Simulation summary

Formula  Symmetry  System  measured  Functional  Result
AlRe2W  Fm-3m  -  -  DFT-r2SCAN  B0 303 GPa
Na4AgPbBi2  Pm  -  -  r2SCAN+rVV10  degree of current spin polarization (negative when minority-spin dominated) 0.0 %; Fermi velocity (RMS average) 5.01 10⁵ m/s; ωp,min over all directions 0.79 eV; resistivity–MFP product 70.6 10⁻¹⁶ Ω m²; ρ × λ (best axis) 32.3 10⁻¹⁶ Ω m²; ρλ along the worst axis 239.3 10⁻¹⁶ Ω m²
CuAu-ordered Ga2AsP  P-4m2  -  -  DFT (LDA)  mixing enthalpy with respect to F-43m GaAs and F-43m GaP 8.209 meV/atom
CrSrO2  I-42d  -  -  DFT-r2SCAN  density 5.04 g/cm3; cohesive energy (E_coh) 4.95 eV/atom
half-Heusler TiPtSn  F-43m  -  volume = 19.48 Å³/atom (diffraction)  DFT-r2SCAN  atomic volume 19.8 Å3/atom
Nb2Si  P-3m1  -  -  DFT-r2SCAN  B0 155 GPa
RbCaH3  Pm-3m  element: H, temperature: 600, vacancies: 2  -  PET-MAD, by classical dynamics  Arrhenius activation energy of hydrogen diffusivity with 2% of hydrogen sites unoccupied from MD simulations using a foundation potential 0.22 eV
CuAg2F4  C2/m  -  -  DFT-r2SCAN  density 6.55 g/cm3; E_compound − E_competing phases 35 meV/atom; cohesive energy (E_coh) 3.31 eV/atom